crystal	symmetry	system	method	remark	result	measured
Ca2Zn2I	P63/mmc	-	GGA-PBEsol	-	resistivity at 300 K of a square wire 8 nm wide 31.8 μΩ cm	-
Pb2TmSbO6	C2/c, monoclinic	-	r2SCAN, harmonic	-	ratio of the lowest phonon gap's upper edge to its lower (1 if there is no gap) by r2SCAN 1.06; top of the phonon spectrum by r2SCAN 746 cm⁻¹; lowest optical phonon at Γ (negative if imaginary) by r2SCAN 46 cm⁻¹; mean frequency of Sb's vibrations by r2SCAN 241 cm⁻¹; root-mean-square displacement of Sb along one axis at 298 K by r2SCAN 0.056 Å; root-mean-square displacement of Sb along one axis at 0 K by r2SCAN 0.0281 Å	-
Na2LiAs	F-43m, cubic	-	r²SCAN	-	density 2.75 g/cm³; energy above competing phases 65 meV/atom; cohesive energy 2.23 eV/atom	-
LiCuGa	P63/mmc, hexagonal	-	r²SCAN	-	density 5.74 g/cm³; energy above competing phases 37 meV/atom; cohesive energy 3.00 eV/atom; states at Fermi level 0.26 per eV per atom	-
Hg2As3Br	C2/c, monoclinic	-	HSE	-	calculated band gap 1.48 eV	-
K4Po3	R-3m, rhombohedral	-	r2SCAN+rVV10	-	net magnetic moment 0.00 μB per atom	-
LiTiTe2	P-3m1	-	r2SCAN+rVV10	the magnetic order is undecided	net magnetic moment 0.25 μB per atom	-
Cs2InNbSe4	I-42m, tetragonal	-	r2SCAN+rVV10	-	density 4.66 g/cm³; energy above competing phases 110 meV/atom; cohesive energy 3.82 eV/atom	-
beta-AlNi	-	-	PET-OMAD-S (machine-learned potential)	-	Poisson's ratio (Hill average) 0.325; longitudinal speed of sound in a polycrystal 6.262 km/s; transverse speed of sound in a polycrystal 3.186 km/s; elastic Debye temperature 467.8 K	Poisson's ratio 0.313 (polycrystal, 295 K)
rhombohedral ErOF	-	-	r²SCAN	-	density 8.88 g/cm³; energy above competing phases -22 meV/atom	ErOF (phase not stated): density 8.65 g/cm³
ZnSc2Ga2O7	P63mc	(10-10) surface	r²SCAN	-	surface ionization energy 6.01 eV	-
Na2ZnTiO4	C2, monoclinic	-	evGW0 from r2SCAN	-	least direct gap by evGW0 6.45 eV	-
TlI-type AgCl	-	-	r²SCAN	-	formation energy -0.59 eV per atom	AgCl (NaCl type, Fm-3m): formation enthalpy -30.36 kcal/mol (298 K)
3R beta-CuSCN	R3m, rhombohedral	-	r²SCAN	-	volume 17.0 Å³ per atom	CuSCN (Pbca): volume 16.53 Å³/atom (diffraction)
K2TiP2	Ibam, orthorhombic	-	r2SCAN+rVV10	-	formation energy -0.82 eV per atom	-
zinc-blende BP	F-43m, cubic	-1.5% uniaxial strain along [110], other dimensions held	GW (G0W0@PBE)	-	calculated smallest direct gap 4.104 eV	BP (F-43m): smallest direct gap 4.25 eV (film, photo- and electroreflectance)
KNaO	P4/nmm, tetragonal	-	r2SCAN with spin-orbit coupling	-	spin splitting at the valence edge in r2SCAN 0.000 meV; Rashba coefficient of the valence edge in r2SCAN 0.00 eV Å; spin splitting at the conduction edge in r2SCAN 0.000 meV; Rashba coefficient of the conduction edge in r2SCAN 0.00 eV Å; valley splitting of the valence edge in r2SCAN 0.000 meV	-
Cs2AgBiBr6 double perovskite	-	-	an optimally tuned hybrid (PBE-based, with a spin-orbit correction)	-	calculated excess of the least direct gap over the band gap, by the optimally tuned hybrid 0.60 eV	-
Sr3PbSe4	Pm-3m, cubic	-	GGA-PBEsol	-	volume 29.5 Å³ per atom	-
Hg2Fe3O2F7	C2/m	-	r2SCAN+U	-	volume 13.9 Å³ per atom	-
TlOH·H2O	Pc, monoclinic	-	rev-vdW-DF2	-	calculated band gap 2.73 eV	-
LaThBeSi3	C2221, orthorhombic	-	r²SCAN	-	resistivity at 300 K 31.1 μΩ cm	-
Ba3AcFe4O12	Im-3m, cubic	-	r2SCAN+U	-	bulk modulus 162 GPa	-
Tl2CdSiSe4	I-42m, tetragonal	-	r2SCAN, of the electrons alone, at long wavelengths	-	birefringence 0.092; refractive index 2.822	-